LuMgPd₂ (space group Fm3̄m, no. 225), wavelength: 633, thickness: 10
functional: PBEsol, for the best-conducting or the mean polarisation
energy of the lowest plasmon for the best-conducting or the mean polarisation: 11.43 eV

cubic SZn, +3% equibiaxial strain in (001)
functional: Stillinger-Weber (force field)
volume: 20.2 Å³/atom
observed: unstrained SZn (F-43m): volume = 20.51 Å³/atom (diffraction)

AlGaNa (space group P4/nmm, no. 129)
functional: r2SCAN
volume: 21.4 Å³/atom

LiRbS₄Y₂ (space group R3̄m, no. 166)
functional: r2SCAN+rVV10
magnetic moment: 0.00 μB/atom

EuPdGaSn (space group Cmc21)
functional: r2SCAN
density: 8.42 g/cm³
energy above competing phases: 29 meV/atom
cohesive energy: 3.82 eV/atom
states at Fermi level: 0.54 per eV per atom

Rb2PtO2 (space group Immm), no spin
functional: r2SCAN
computed least direct gap: 2.02 eV

LiPd2AlO6 (space group C2/m)
functional: r2SCAN
magnetic moment: 0.00 μB/atom

In₄SSeTe₂ (space group Pm, no. 6), nanosheet, 2L
functional: PBE+D3(BJ)
cleavage energy: 0.33 J/m2

ScAlN2 (space group P-4m2), +0.75% biaxial strain in the (100) plane
functional: PBEsol
lowest optical phonon at the zone centre (negative if imaginary): 264.7 cm⁻¹
mean lattice thermal conductivity at 300 K: 80.39 W/(m K)
lattice thermal conductivity across the c axis at 300 K: 92.83 W/(m K)
lattice thermal conductivity along the c axis at 300 K: 55.50 W/(m K)
mean lattice thermal conductivity at 300 K with a single isotope of each element: 80.44 W/(m K)

CrMoO₆V (space group Pmn2₁, no. 31), transition: Curie
functional: r2SCAN+U fit to orders
Curie-Weiss temperature by the fit to orders: 215 K
spin-wave stiffness by the fit to orders: 148 meV Å²

Au₂Pd (space group I4/mmm, no. 139)
functional: PBEsol
logarithmic mean energy of the phonons that couple: 11.0 meV
product of λ and the phonons' mean square energy: 22 meV²

BeLuTcZr (space group P4mm, no. 99)
functional: isotropic Eliashberg theory in PBEsol
superconducting temperature by isotropic Eliashberg theory: 1.3 K

LiCuO2 (space group C2/m)
functional: r2SCAN
electronic permittivity by r2SCAN: 6.63

Al₃GaIn₂N₆ (space group Cm, no. 8), neutral vacant Al site (site 2 of 3), 36-atom simulation cell
functional: revPBE+D3
net spin moment of the cell: 3 μB
largest spin moment on one atom: 0.227 μB

BaI₅Y (space group P2₁/m, no. 11)
functional: r2SCAN+rVV10
magnetic moment: 0.00 μB/atom

CoTaTi (space group Fddd, no. 70)
functional: PBE
density: 10.47 g/cm³
energy above competing phases: 28 meV/atom
states at Fermi level: 1.21 per eV per atom

AuCdPd₆ (space group P6̄m2, no. 187)
functional: r2SCAN
formation energy: -0.17 eV/atom

antifluorite Mg2Sn (space group Fm-3m), at 1 GPa
functional: LAK
volume: 26.0 Å³/atom
observed: Mg2Sn (Fm-3m) at ambient pressure: volume = 25.80 Å³/atom (diffraction)

O₈P₂ScY (space group I4̄m2, no. 119)
functional: PBE
longitudinal speed of sound in a polycrystal: 7.627 km/s
transverse speed of sound in a polycrystal: 4.124 km/s
elastic Debye temperature: 605.8 K

Al₃Co₂Ir (space group P3̄m1, no. 164)
functional: LDA
energy of mixing from CoAl and IrAl in the Pm-3m structure: 10.09 meV/atom

AlGaN₂ (space group Pmc2₁, no. 26)
functional: r2SCAN+D3(BJ)
electron effective mass: 0.26 m_e

cubic AsB, +3% equibiaxial strain in (001)
functional: PBEsol
volume: 14.2 Å³/atom
observed: unstrained AsB (F-43m): volume = 13.63 Å³/atom (diffraction)

FNSi (space group Pmn2₁, no. 31)
functional: optB86b-vdW
density: 2.92 g/cm³

L12 LaSn₃
functional: PET-OMAD-S (machine-learned potential)
Poisson's ratio (Hill average): 0.371
longitudinal speed of sound in a polycrystal: 3.228 km/s
transverse speed of sound in a polycrystal: 1.462 km/s
elastic Debye temperature: 164.4 K
observed: Debye temperature = 205 K (calorimetric, experimental value quoted from Bucher et al.)